DFT results

SrNb8O14 (space group Pbam), at 600 K
functional: r2SCAN meta-GGA
intragrain lattice thermal conductivity along a for a grain size of 100 nm: 1.4 W/(m·K)
intragranular κ_lat along the b axis (grain size 100 nm): 1.6 W/(m·K)
single-grain lattice thermal conductivity κl (c axis, 100 nm grain): 2.4 W/(m·K)

amorphous O-Al (40 at.% Al, balance O), substitutional Pt impurity at the Al site, site average
functional: HSE06 hybrid DFT
remark: this method missed its lab check; a learned potential made the glass
vertical defect level above Ev, charge state -1 to 0: 0.96 eV
E_CBM − ε_vert(-1→0): 4.50 eV
vertical defect level above Ev, charge state -2 to -1: 2.27 eV
E_CBM − ε_vert(-2→-1): 3.20 eV
vertical defect level above Ev, charge state -3 to -2: 2.54 eV
E_CBM − ε_vert(-3→-2): 2.92 eV

CdI2-type GeI2 (space group P-3m1), on the r2SCAN+rVV10 structure
functional: G₀W₀@r2SCAN
calculated band gap Eg: 2.87 eV
measured: band gap 2.59 eV (optical measurement)

wurtzite ZnSe (space group P63mc, #186), substitutional Tb impurity at the Zn site, in the growth environment that most promotes this defect
functional: r2SCAN with HSE06 band edges
defect formation energy at the valence band maximum (q = +1): -0.15 eV
defect formation energy at the valence band maximum (q = 0): 2.28 eV
defect formation energy at the valence band maximum (q = -1): 5.19 eV

MgCdHg2Se4 (space group Cm, #8)
functional: DFT (PBEsol)
G_Hill: 14.25 GPa
modulus of elasticity (Hill average): 39.05 GPa
VRH Poisson's ratio: 0.370
longitudinal sound speed in the polycrystalline material: 3.302 km/s
vt (polycrystal): 1.500 km/s
Debye temperature from elastic wave velocities: 165.8 K

Cs2MgTiS4 (space group Fddd)
functional: r2SCAN + spin-orbit coupling
VB spin splitting: 0.00 meV
valence-band linear Rashba/Dresselhaus spin-splitting coefficient: 0.00 eV Å
spin splitting ΔCB: 0.00 meV
spin-splitting coefficient α for conduction electrons: 0.00 eV Å

InNbO4 (space group P2/c), +4.5% shear strain between [100] and [010]
functional: HSE06 hybrid DFT
calculated band gap Eg: 4.88 eV

TaO2 (space group I41/a, #88), conduction electrons
functional: HSE06 + spin-orbit coupling
maximum PF/τ at 300 K: 16 ×10¹⁰ W/(m K² s)
maximum PF/τ at 600 K: 34 ×10¹⁰ W/(m K² s)
maximum PF/τ at 900 K: 41 ×10¹⁰ W/(m K² s)

Hg2Cd (space group I4/mmm, #139)
functional: r2SCAN meta-GGA
mercury 5d occupation number per atom: 10
mercury 5d band centre (filled states only, Fermi level at zero): -7.46 eV
cadmium 4d occupation number per atom: 10
cadmium 4d band centre (filled states only, Fermi level at zero): -9.41 eV

Ga5As3Sb2 (space group I-4m2), neutral Ga-on-As antisite (site 1 of 2), 30-atom cell, from the pure elements
functional: SCAN+rVV10
remark: doubtful: it includes the strain energy of another functional's geometry
defect formation enthalpy ΔHf: 1.77 eV

Fr2RbSb (0001) surface (space group P63/mmc, #194), t_film = 12.0 Å
functional: r2SCAN meta-GGA
surface electron affinity (EA): 1.50 eV

InGa2AlSb4 (space group P-42m, #111), (001) plane strained biaxially by -1%
functional: DFT (PBEsol)
softest optical mode frequency at q = 0 (negative if unstable): 39.11 cm^-1

Ti3ON3 (space group I-43m, #217)
functional: r2SCAN meta-GGA
r2SCAN pairing gap variation over the Fermi surface, with spin-orbit correction if any: 20 %
London magnetic penetration depth of the defect-free crystal (r2SCAN plus any SOC correction): 119 nm
clean-limit coherence length (r2SCAN, with any SOC correction): 63 nm
r2SCAN λ⟨ω²⟩ with spin-orbit correction where applied: 1044 meV²
Allen-Dynes logarithmic average frequency ωln (r2SCAN, any SOC correction included): 33.6 meV

Y2LuAlO6 (space group R-3, #148), neutral Y-site vacancy, supercell of 30 atoms
functional: r2SCAN meta-GGA
mean outward displacement of first-shell atoms from the defect site: 0.262 angstrom
maximum atomic displacement in the host lattice: 0.440 angstrom

BaAu3Ge (100) surface (space group P4/nmm, #129), terminated by half a layer of BaAuGe over 2 Au
functional: r2SCAN meta-GGA
electron work function: 3.27 eV

Mn5Cr3O16 (space group Cm, #8)
functional: r2SCAN+U
Curie temp.: 136 K
mean-field critical temperature: 249 K
Weiss temperature: 179 K
bandwidth of the spin-wave dispersion: 108 meV
spin-wave stiffness constant D: 43 meV Å²
magnetic exchange stiffness (Aex): 1.5 pJ/m